2H-aluminum phosphide(10-10) surface, 16.6 Å film; DFT-LDA; average nearest-neighbor distance: 2.328 Å; vertical distance between the film's topmost and bottommost nuclei: 14.81 Å; shortest interatomic distance: 2.244 Å
RuRbBr<sub>6</sub> [#166], transition: Néel; r2SCAN linear response, Monte Carlo; Néel point calculated by the linear-response method: 70 K
ordered AlAs<sub>0.75</sub>P<sub>0.25</sub> [#215]; DFT (PBEsol) (remark: doubtful); mean high-frequency relative permittivity: 9.226; average lattice thermal conductivity at 300 K: 48.84 W m⁻¹ K⁻¹; direction-averaged lattice contribution to the thermal conductivity at 300 K with every element isotopically pure: 48.84 W m⁻¹ K⁻¹; n<sub>∞</sub> (orientational average): 3.038
VBO<sub>4</sub> [#82]; DFT (PBEsol); theoretical density: 2.32 g/cm³
UNi3Al2 [P6/mmm], no spin; r2SCAN meta-GGA; theoretical density: 8.98 g/cm³; energy of cohesion: 4.72 eV atom⁻¹; D(E<sub>F</sub>): 1.453 per eV per atom
CaMgSi (calcium magnesium silicide) [#216]; DD-r2SCANH; computed band-gap energy: 1.23 eV [measured: CaMgSi (Pnma): band gap 0.26 eV (photoemission)]
Cd<sub>3</sub>NaRbO<sub>4</sub> [#8]; r2SCAN meta-GGA; theoretical density: 5.52 g/cm³; energy of cohesion: 3.10 eV atom⁻¹
Ga<sub>3</sub>AlAg<sub>4</sub>Se<sub>4</sub>Te<sub>4</sub> [#5]; DFT (PBEsol); effective mass of electrons: 0.05 m0
MgZrF6 [R-3]; r2SCAN meta-GGA; cell volume per atom: 15.2 Å^3/atom
Cr<sub>2</sub>LiF<sub>6</sub> [#7]; a test of r2SCAN+U's magnetic order (no splitting calculated); HSE06-calculated average altermagnetic (AM) splitting of opposite-spin bands: 0.000 eV
Ag<sub>3</sub>F<sub>8</sub> [#14]; r2SCAN meta-GGA (remark: the crystal is unstable); energy cost of F<sub>2</sub> loss: 0.03 eV per molecule
cubic NiP2 [Pa-3]; DFT (PBE); computed band-gap energy: 0.00 eV [measured: NiP2 (monoclinic, C2/c): band gap 0.5 eV (polycrystal, thermal gap extrapolated to 0 K, resistivity vs temperature)]